Simulation summary

When epsilon-InSe (#187) (pressure: 2 GPa) is calculated with HSEsol, the theoretical smallest direct gap is 1.070 eV. Experimentally, InSe (P-6m2) at ambient pressure has a band gap of 1.31 eV (4 K, near-band-edge photoluminescence peak).

We ran r²SCAN+rVV10 with HSE06 band edges on a v$_{Sc}$ center in BaAgScSe$_3$ (#11) and found that its transition level above valence band (-2/-3) is 0.82 eV and its transition level below conduction band (-2/-3) is 0.59 eV.

When Fe2RuSi (F-43m) is calculated with DFT (r2SCAN), the wavelength (dip in reflectance) is 410 nm and the reflectance (dip in reflectance) is 45 %.

When β-Ge3N4 (P63/m) (at 15 GPa) is calculated with DFT (PBEsol), the lowest optical phonon at the zone centre (negative if imaginary) is 48.83 cm⁻¹, the mean electronic relative permittivity is 4.933, the long-wavelength refractive index (mean over directions) is 2.221 and the birefringence (extraordinary less ordinary index) is 0.029. In the lab, Ge3N4 (Fd-3m) at ambient pressure shows a refractive index of 2.4 (Brillouin scattering combined with laser ultrasonics).

We ran r²SCAN+rVV10 on ZrSe2 (P63mc) and found that its spontaneous polarisation is 0.6 μC/cm², its switching barrier upper bound is 4.7 meV/atom, its polar well depth upper bound is 4.7 meV/atom and its non-polar reference's energy above the crystal is 4.7 meV/atom.

When Cu2AlBS4 (I-4) (+0.8% biaxial strain in the (001) plane) is calculated with hybrid DFT (HSE06), the lowest optical phonon at the zone centre (negative if imaginary) is 83.76 cm⁻¹.

When ZnRhF$_6$ (#148) is calculated with DFT (r2SCAN), the percent change of axes for 1 percent of volume (a) is 0.51 and the percent change of axes for 1 percent of volume (c) is -0.02.

When PbMgF$_4$ (#63) (fixed BaMgF$_4$ cell) is calculated with DFT (r2SCAN), the mean distance to the nearest neighbour is 2.066 Å and the mean distance from the Pb site to its 8 nearest neighbours is 2.664 Å.